First-principles data

1. In2O3 (C2/m): TM calculated minimum vertical band gap 0.802 eV [observed: In2O3 (cubic bixbyite, Ia-3): band gap = 2.9 eV]